Y2PtGa3 in Fmmm, No. 69; r2SCAN; Y-4d N(E_F) per eV per Y atom: 0.55; Pt-5d N(E_F) per eV per Pt atom: 0.20; Ga-4s N(E_F) per eV per Ga atom: 0.008; Ga-4p N(E_F) per eV per Ga atom: 0.29
C10H10O7 in P-1, No. 2; HSE06; calculated band gap: 4.5 eV
Al4CON2 in I-42m, No. 121, hole carriers; r2SCAN + spin-orbit coupling; thermopower S with 1e+18 carriers/cm³ at 900 K: 744 uV/K; thermopower S with 1e+19 carriers/cm³ at 900 K: 546 uV/K; thermopower S with 1e+20 carriers/cm³ at 900 K: 350 uV/K; thermopower S with 1e+21 carriers/cm³ at 900 K: 166 uV/K
La5B3O13 in P63/m, No. 176; r2SCAN; mean atomic volume: 13 Å3/atom
HoCuS2 in Pnma, No. 62, (1 0 0)-oriented surface, outermost layer CuS, subsurface Ho, from the bulk band edges; HSE06 (remark: 4f levels left out); conduction band minimum below the vacuum level: 4.2 eV
GdCuSi2 in Cmcm, No. 63, 155Gd Mössbauer effect; r2SCAN; Gd IS (vs. SmPd3 source): 0.63 mm/s; gadolinium nuclear quadrupole coupling e²Qq: 0.12 mm/s; V_zz at the Gd nucleus: 0.27 ×10²¹ V/m²; asymmetry parameter of the electric field gradient at Gd: 0.78
Sr3WN4 in Pmn21, No. 31, La incorporated on the Sr sublattice (La_{Sr}), crystallographic site 4b, atomic coordinates (0.24, 0.33, 0.5); r2SCAN with HSE06 band edges; donor level (+/0) above E_v: 2.87 eV; donor level (+/0) below E_c: 0.26 eV
YHf2N2 in Immm, No. 71; the bands' velocities (r2SCAN, with PBEsol's spin-orbit correction); r²SCAN intraband plasma frequency with spin-orbit coupling correction, if any: 4.10 eV
HoRh(111) [Pm-3m]/GeSb2Te4(0001) [R-3m] stack; r2SCAN+rVV10 (remark: this method failed a lab check: work of separation); separation work: 1.91 J/m^2
alpha-MnMoO4 in C2/m, No. 12; HSE06; mean atomic volume: 14 Å3/atom; vs experiment: volume 14.23 Å³/atom (diffraction)
RbHgPd2F8 in P-1, No. 2; r2SCAN; size of the spin moment per palladium atom with spin-orbit interaction included: 0.29 Bohr magnetons; net μ_spin (SOC): 0.96 μB per formula unit
Sc2TiNi3 in Immm; r2SCAN; ω_p: 3.65 eV; rms Fermi velocity ⟨v_F²⟩^(1/2): 3.81 ×10⁵ m/s; product of resistivity and mean free path: 14.9 ×10⁻¹⁶ Ω m²; minimum unscreened plasma frequency: 1.98 eV; highest plasma frequency ω_p in any direction: 4.69 eV; best-axis ρλ: 9.85 ×10⁻¹⁶ Ω m²
BaZrxSn1−xO3 (x = 0.5)/SrxPb1−xSnO3 (x = 0.5), pseudomorphic on BaSnO3(001); a dielectric-dependent hybrid + spin-orbit coupling; VBO (BaZr0.5Sn0.5O3 − Sr0.5Pb0.5SnO3): -0.775 eV; calculated bandgap of BaZr0.5Sn0.5O3: 6.586 eV; calculated bandgap of Sr0.5Pb0.5SnO3: 3.108 eV
Ba4PCl5 in Immm, No. 71; r2SCAN+rVV10; electron effective mass along the a axis: 0.35 m₀; electron mass parallel to the b-axis: 0.39 m₀
KBe2(BO3)F2 in R-3c, No. 167; r2SCAN; c_v at 298 K: 0.902 J/g·K
Co2Sn3 in P-3m1, No. 164; SevenNet-l3i5 (machine-learned potential); elastic stiffness c44: 25.53 GPa; ν (Hill average): 0.386; polycrystalline P-wave velocity: 3.811 km/s; transverse elastic wave velocity in the polycrystal: 1.643 km/s; Debye temperature from elastic constants: 209.6 K